First-principles data

| Crystal | Space group | System | Theory | V/N [Å3/atom] | experiment |
|---|---|---|---|---|---|
| Ga16PoSe16Sr7Te16 | P1, #1 | - | HSEsol | 29.4 | - |
| AmRa2S6 | P42/nmc, #137 | - | r2SCAN+rVV10 | 27.1 | - |
| SbSc3Te2 | R-3m, #166 | - | r2SCAN meta-GGA | 25.6 | - |
| B1 gallium mononitride | - | - | GFN1-xTB (tight binding) | 11.0 | GaN (P63mc): volume = 11.52 Å³/atom (diffraction) |
| C5H5FBrN | P21/m, #11 | - | r2SCAN+D4 | 12.2 | - |
| CuPtW | P4/nmm, #129 | -2% biaxial strain parallel to (110) | r2SCAN+D3(BJ)+SOC | 13.7 | - |
| AgBaZn6 | P4/mmm, #123 | - | PET-MAD-S 1.6 (machine-learned potential) | 20.3 | - |
| Ta3NbNi2 | Cmmm | - | r2SCAN meta-GGA | 15.5 | - |